Task: estimate the HSE06+D3 result for 1T-PtS2 (P-3m1) (remark: without LO-TO splitting).
Answer: highest Γ-point phonon frequency 353 cm-1
As measured, PtS2 (P-3m1) has a highest zone-centre phonon of 343 cm⁻¹ (film, Raman).

Q: What does DFT-r2SCAN give for SnInCuS4 (Imma) (remark: without LO-TO splitting)?
A: The highest Γ-point phonon frequency is 353 cm-1.
In the lab, SnInCuS4 (alloy, Fd-3m) shows a highest zone-centre phonon of 353 cm⁻¹ (Raman).